Simulation summary

magnesium indium gallium selenide (MgInGaSe4) (I-4, #82), holes; r²SCAN + spin-orbit coupling; Seebeck coefficient α for a doping density of 1e+18/cm³ at 300 K: 610 μV/K; Seebeck coefficient α for a doping density of 1e+19/cm³ at 300 K: 413 μV/K; Seebeck coefficient α for a doping density of 1e+20/cm³ at 300 K: 224 μV/K; Seebeck coefficient α for a doping density of 1e+21/cm³ at 300 K: 83 μV/K
intermetallic Y5Au2 (C2/c, #15); r²SCAN; distance between the nearest yttrium and gold atoms: 2.88 Å
lutetium copper oxide (LuCuO3) (Pnma, #62), element: Cu; PBEsol+U+V (U and V by linear response); highest PBEsol+U+V on-site magnetic moment: 0.00 μB
a-Nb0.7Si0.3O2.35 in contact with 4H-SiC; dielectric-dependent PBE0 (remark: a learned potential made the glass); calculated Eg (insulator): 5.71 eV
AlTa7N8 (Fm-3m); r²SCAN; volume-normalized absorption cross section of a small nanosphere in water (400–700 nm): 16 μm²/μm³; volume-normalized absorption cross section of a small nanosphere in water (700–1350 nm): 1.6 μm²/μm³
magnesium cadmium mercury telluride (Mg2Cd3HgTe6) (P3m1, #156), neutral missing cadmium atom (VCd) (site 1 of 3), 36-site supercell, all Δμ = 0 relative to the elemental phases; WC (remark: doubtful: it includes the strain energy of another functional's geometry); E_form: 2.7 eV
lanthanum magnesium titanium oxide (La4MgTi3O12) (P-1, #2); r²SCAN+U; CBM effective mass: 4.90 mₑ
InGaZnO4 (indium gallium zinc oxide) (P2/m, #10), silicon on the gallium site paired with the fluorine interstitial (Si(Ga)–F(i)), alloy with ordered site occupancy; HSE06 (remark: Si_Ga–F_i can rearrange into a lower defect; F_i can rearrange into a lower defect); pairing energy ((Si(Ga)-F(i))^{+1} formed from Si(Ga)^{+1} + F(i)^{0}, > 0 is attractive): 0.02 eV
thallium copper tin sulfide (Tl2Cu2SnS4) (Ibam, #72); AM05; lattice parameter a: 5.201 Å; b: 11.474 Å; c lattice constant: 13.524 Å; vs experimental value: a = 5.379, b = 11.268, c = 13.413 Å (175 K, diffraction, on the paper's own axes)
intermetallic IrAuSn4, (101) surface slab, roughly 11 Å in thickness, a {111} face of the cubic parent, outermost tin substituted with indium; HSE06; calculated band gap: 0.0 eV
MgNi2AsO6 (P1, #1); r²SCAN+U; CBM effective mass: 6.20 mₑ
ZnIn2Se3S (P1, #1), 600 K; r²SCAN+rVV10; frequency at 50% cumulative lattice thermal conductivity for 100 nm grains: 39 1/cm; frequency at 90% cumulative lattice thermal conductivity for 100 nm grains: 73 1/cm
Sn4O(PO4)2 (P2_1/c, #14); r²SCAN (remark: without LO-TO splitting); highest phonon wavenumber at q = 0 (without LO–TO splitting): 1128 1/cm
intermetallic TaIr (Pmma, #51); r²SCAN; D_calc: 19.43 g cm⁻³; cohesive energy: 8.15 eV atom⁻¹; density of states at the Fermi energy: 0.80 per eV per atom
potassium gadolinium fluoride (KGdF4) (Pnma, #62); r²SCAN; average Bader volume of K: 18.0 Å^3; average Bader volume of Gd: 13.5 Å^3; average Bader volume of F: 13.7 Å^3
sodium thallium tungsten oxide (NaTl3W2O8) (P-3m1, #164); r²SCAN; E above hull: 1 meV per atom; cohesive energy: 5.19 eV atom⁻¹; D_calc: 7.48 g cm⁻³; formation energy with SOC: -1.858 eV atom⁻¹
Ba2InPO6 (Fm-3m, #225); LDA; lowest optical phonon frequency at Γ (imaginary shown as negative): 147.2 1/cm
Ag2CdSiSe3S (Cm, #8); GW (G₀W₀@r²SCAN); calculated band gap: 1.7 eV
magnesium tin fluoride (MgSn2F9) (P-1, #2); r²SCAN; enthalpy of formation: -3.0 eV atom⁻¹
indium telluride (In3Te) (P4/mmm, #123), (110)-oriented surface, 13.9 Å thick; HSE03; density of states within about 0.2 eV of the Fermi energy: 0.328 states/eV per atom
barium manganese indium telluride (Ba2MnInTe5) (Cmc2_1, #36); r²SCAN+rVV10; Fermi-level DOS including spin-orbit effects: 0.27 per eV per atom
Pd7ZnP2Te2 (I4/mmm, #139); r²SCAN; second-order elastic constant C11: 173 GPa; second-order elastic constant C12: 107 GPa; second-order elastic constant C13: 85.7 GPa; second-order elastic constant C33: 186 GPa; second-order elastic constant C44: 29.2 GPa; second-order elastic constant C66: 76.6 GPa
sodium aluminum sulfide (NaAlS2) (P-3m1, #164); RPA@r²SCAN (remark: doubtful: it includes the strain energy of another functional's geometry); enthalpy of formation: -1.5 eV atom⁻¹
SrF2 (110) (Fm-3m) grown on ZrO2 (110) (Pca2_1); r²SCAN+rVV10; separation work: 1.30 J/m^2; shortest film–substrate distance: 2.09 Å; interface dipole barrier: -1.17 eV
AgAuCl4 (silver tetrachloroaurate) (C2/c, #15); r²SCAN and r²SCAN+rVV10; electronic part of the relative permittivity (εel): 4.74; lattice contribution to the permittivity ε_latt: 1.91; refractive index n: 2.18; Δn: 0.418; reflectance in the transparent region below the gap: 0.137; high-frequency polarizability α∞: 19.1 Å³ per formula unit
ordered Sc2AgIn0.5Ga0.5 (R-3m, #166); r²SCAN; Sc 3d partial density of states at the Fermi level per eV per Sc atom: 0.96; Ag 4d partial density of states at the Fermi level per eV per Ag atom: 0.067; In 5s partial density of states at the Fermi level per eV per In atom: 0.007; In 5p partial density of states at the Fermi level per eV per In atom: 0.10; Ga 4s partial density of states at the Fermi level per eV per Ga atom: 0.006; Ga 4p partial density of states at the Fermi level per eV per Ga atom: 0.10
baddeleyite-type NbNO; optB86b-vdW; cell volume per atom: 11 Å3/atom; vs experimental value: volume = 10.65 Å³/atom (diffraction)
zinc-blende carborundum, ruthenium on the silicon site (RuSi), in the growth regime where the defect forms most readily; r²SCAN with HSE06 band edges; defect formation energy with EF halfway between the VBM and CBM: 4.19 eV
ordered In0.25Ga0.5Al0.25P (P-42m, #111); HSE06; calculated band gap: 2.2 eV
tantalum zinc germanide (TaZnGe2) (P4/mmm, #123); r²SCAN; cell volume per atom: 16 Å3/atom
ordered In0.2Al0.8Sb (Imm2, #44); r²SCAN+rVV10; shear elastic modulus: 30.0 GPa; modulus of elasticity: 76.1 GPa; Poisson's coefficient ν: 0.27; D_calc: 4.57 g cm⁻³; bulk modulus (K): 54.8 GPa; A^U: 0.47
ordered Na0.5Li0.5TaS2 (P-3m1, #164); r²SCAN; calculated lowest direct energy gap with spin–orbit effects: 1.57 eV